| formula | space group | case | method | remark | result | observed |
|---|---|---|---|---|---|---|
| V2Fe3Ge | P63/mmc | neutral Fe vacancy, 36-atom cell, from the pure elements | BEEF-vdW | doubtful: it includes the strain energy of another functional's geometry | defect formation energy 1.30 eV | - |
| InS$_3$Sb | P2$_1$/m | - | GGA-PBEsol | without LO-TO splitting | top optical phonon 289 cm⁻¹ | - |
| Zr3InN | Cmcm | - | r²SCAN | - | elastic constant (C11) 260 GPa; elastic constant (C12) 89.5 GPa; elastic constant (C13) 98.4 GPa; elastic constant (C22) 174 GPa; elastic constant (C23) 94.0 GPa; elastic constant (C33) 233 GPa | - |
| Pb$_4$Sb$_2$Te$_7$ | R$\bar{3}$m | - | r2SCAN+rVV10 | - | net moment 0.00 μB per atom | - |
| AmEu$_3$Mn$_2$O$_8$ | Amm2 | - | r2SCAN+U | - | electrons per atom (filled shells, Eu 5d) 1.0; band centre from the Fermi level (filled shells, Eu 5d) -4.16 eV; electrons per atom (filled shells, Eu 4f) 6.6; band centre from the Fermi level (filled shells, Eu 4f) -0.51 eV; electrons per atom (filled shells, Mn 3d) 5.0; band centre from the Fermi level (filled shells, Mn 3d) -4.39 eV | - |
| AlEr$_2$La | P4/mmm | - | MACE-MPA-0 (machine-learned potential) | - | volume 28.3 Å³ per atom | - |
| BaF$_{12}$Fr$_2$Zn$_3$ | R$\bar{3}$m | - | r²SCAN | - | magnetisation 0.077 T; spin polarisation at Fermi level -100 % | - |
| scheelite-type O$_4$SiZr | - | H at an interstitial site, in the growth environment that most promotes this defect | r2SCAN with HSE06 band edges | - | formation energy with Fermi level in mid gap 1.54 eV | - |
| ordered In$_{0.8}$Ga$_{0.2}$As(100) surface | I$\bar{4}$ | film thickness 9.5 Å | r²SCAN | - | theoretical band gap 0.99 eV | In0.8Ga0.2As (alloy, zinc blende, F-43m): band gap = 0.56 eV (film, 77 K, photoluminescence) |
| InScSn | Cmcm | - | r²SCAN | - | theoretical band gap with spin-orbit coupling 0.00 eV | - |
| AsInSe | Pnma | T = 600 K | r2SCAN+rVV10 | - | cubic forces at classical thermal displacements percent of harmonic 25; four phonon percent of heat carrying phonons scattering 18; tunnelling percent of conductivity 4 | - |
| Br$_9$Cs$_3$Tb$_2$ | R$\bar{3}$c | - | r2SCAN+rVV10 | - | nearest neighbours (Tb–Br) 2.71 Å; nearest neighbours (Cs–Br) 3.81 Å | - |
| Bi$_2$In$_9$Zn | P4/mmm | - | r²SCAN | - | resistivity times mean free path along worst axis 26.2 ×10⁻¹⁶ Ω m² | - |
| Ra2CdRuO6 | Fm-3m | - | r²SCAN | - | net moment 0.00 μB per atom | - |
| high-pressure O$_3$U(100) surface | - | film thickness 7.8 Å | r2SCAN+rVV10 | - | surface electron affinity 5.82 eV | - |
| CoGaMo | I4mm | - | r²SCAN | - | shear modulus 96.9 GPa; Young's modulus 249 GPa; Poisson ratio 0.28; density 9.46 g/cm³; hydrostatic bulk modulus 191 GPa; universal anisotropy index 0.65 | - |
| Fe$_2$InMn | Fm$\bar{3}$m | - | r²SCAN | not the ground state; doubtful | lowest optical phonon at the zone centre (negative if imaginary) -237.3 cm⁻¹ | - |
| O$_9$P$_2$Sr$_2$Te | P$\bar{1}$ | p-type carriers | r2SCAN + SOC | The holes are so heavy that they may hop rather than move in bands, which the calculation assumes | highest power factor over relaxation time (300 K) 6.0 ×10¹⁰ W/(m K² s); highest power factor over relaxation time (600 K) 6.1 ×10¹⁰ W/(m K² s); highest power factor over relaxation time (900 K) 6.2 ×10¹⁰ W/(m K² s) | - |
| As$_2$Se$_3$(010) deposited on BaHfN$_2$(001) | - | - | r2SCAN+rVV10 with HSE06 band edges | - | valence offset (film less substrate) -1.05 eV; conduction offset (film less substrate) -1.23 eV | - |
| defect chalcopyrite Ga$_2$MnSe$_4$ | - | Ge-for-Ga substitution (site 2 of 2), doped with 25% germanium | PBEsol+DMFT | - | largest lasting moment of a d shell in the paramagnet 4.775 μB; largest instantaneous moment of a d shell 4.800 μB | - |
| HoO$_8$PaSi$_2$ | I$\bar{4}$m2 | - | r²SCAN | - | distance to the next valence band 0.04 eV | - |
| BaMgO$_8$V$_2$Zn | Iba2 | - | r2SCAN shifted to the HSE06 gap | - | onset of direct absorption at 1 per μm 4.87 eV; theoretical onset above band gap 0.07 eV; onset of direct absorption at 10 per μm 5.09 eV; direct absorption at 589 nm 0.00 per μm; efficiency of an ideal solar cell 0.5 μm thick by direct absorption 0.0 % | - |
| ordered ScFeSi$_{0.75}$Ge$_{0.25}$ | Pm | - | GGA-PBEsol | - | volume 14.4 Å³ per atom | - |
| C$_{28}$H$_{32}$ClCuN$_8$S$_4$ | I$\bar{4}$ | - | r2SCAN+rVV10 shifted to the HSE06 gap | - | onset of direct absorption at 1 per μm 3.84 eV; theoretical onset above band gap 0.05 eV; onset of direct absorption at 10 per μm 3.88 eV; direct absorption at 589 nm 0.00 per μm; efficiency of an ideal solar cell 0.5 μm thick by direct absorption 0.2 % | - |
| Ge4Te3S | P2/c | - | r2SCAN+rVV10 | has imaginary modes; without LO-TO splitting | top optical phonon 257 cm⁻¹ | - |
| SrCaS2 | P4/nmm | at 600 K | r2SCAN+rVV10 | - | frequency below which heat is carried (50%) 70 cm-1; frequency below which heat is carried (90%) 140 cm-1 | - |
| Fe$_2$HfO$_6$Sn | P1 | - | r2SCAN+U | - | energy of formation -2.30 eV per atom | - |
| α-CuGaO$_2$ | - | +1.6% [0001] uniaxial strain | MACE-MPA-0 (machine-learned potential) | - | energy relative to the unstrained cell 3.046 meV/atom; uniaxial stress, positive in tension 5.305 GPa | - |
| AgScS2 | C2/m | - | r²SCAN | - | energy above hull 0.0 meV/atom; cohesive energy 4.63 eV/atom; density 4.26 g/cm³ | - |
| ordered AlSb$_{0.5}$P$_{0.5}$ | P$\bar{4}$m2 | - | HSE06 + SOC | - | undoped Seebeck coefficient (600 K) -192 μV/K; undoped Seebeck coefficient (900 K) -129 μV/K | - |
| Al$_3$As$_6$GaIn$_2$ | C222 | constrained to the In$_2$GaAl$_3$Sb$_6$ lattice | SOGGA11-X | - | theoretical smallest direct gap 1.115 eV | - |
| Nb$_2$O$_6$V | P4$_2$/mnm | - | HSE | - | sizes of the largest moments within atomic spheres (V) 2.08 μB | - |